Computed values

According to r2SCAN+rVV10 with HSE06 band edges, S on F's site in SnPO3F [P21/c] (in the growth that favours it most) has a formation energy in the 0 charge state with the Fermi level at the valence band maximum of 1.34 eV and a formation energy in the -1 charge state with the Fermi level at the valence band maximum of 3.06 eV.

According to r2SCAN+U, CrCsF6Sn [Cm, no. 8] has a site-projected magnetic moment of Cr of 2.34 μ_B.

According to r²SCAN, Mg7Zn2 [P-3m1] has a spectral width of the indefinite-permittivity range of 0.00 eV and an average imaginary part of the interband relative permittivity (800–2500 nm) of 76.

At the PET-MAD-S 1.6 (machine-learned potential) level, IrSb [F-43m, no. 216] shows a Debye temperature from elastic constants of 110.7 K.

At the r²SCAN level, Al2C3V5 [R-3m, no. 166] shows a cell volume per atom of 11.2 Å³ per atom.

According to HSE06, polar orthorhombic HfO2 [Pca21, no. 29] has a cell volume per atom of 11.1 Å³ per atom. When HfO2 (P21/c) is measured, the volume is 11.53 Å³/atom (diffraction).

At the r2SCAN+rVV10 level, Al2O3(0001) (R-3c) grown on CdS(111)A (F-43m) shows a separation work of 1.05 J/m2, a closest atomic contact across the interface of 2.33 Å and an interfacial dipole shift of 0.47 eV.

At the HSE06 level, a sheet of Ge2SeTe (+1.5% biaxial strain in its plane) shows a theoretical energy band gap of 1.45 eV.

According to r²SCAN, CaCoGe2 [Cmcm] has a wavelength at the reflectance minimum of 550 nm and a reflectance R(λ_dip) of 40 %.

According to r²SCAN, Ca2Ni4RuGe3 [P-4m2] has a nearest-neighbour Ni–Ge distance of 2.37 Å, a nearest-neighbour Ni–Ru distance of 2.40 Å and a nearest-neighbour Ca–Ni distance of 3.07 Å.

According to HSE06, CdPb4S4Se [R3m] has a ΔEf of -0.56 eV per atom.

At the r2SCAN+rVV10 level, C20H12N4NiS8 [P-1, no. 2] shows a theoretical energy band gap of 0.00 eV.

According to PBEsol+D3(BJ), 2H-SiC [P63mc] has a bulk modulus B of 224 GPa. In experiments on SiC (β (cubic), F-43m), the bulk modulus is 224 GPa.

At the r²SCAN level, La2MgPd2 [P4/mbm, no. 127] shows a bulk modulus B of 66 GPa.

At the HSEsol level, Mg3MoO6 [R-3] shows a ΔEf of -2.51 eV per atom.

According to r2SCAN+rVV10, ZrSe3(001) (P21/m) grown on Bi2Sn2O7(110) (Fd-3m) has a separation work of 0.263 J/m2, a closest atomic contact across the interface of 3.01 Å and an interfacial dipole shift of -0.612 eV.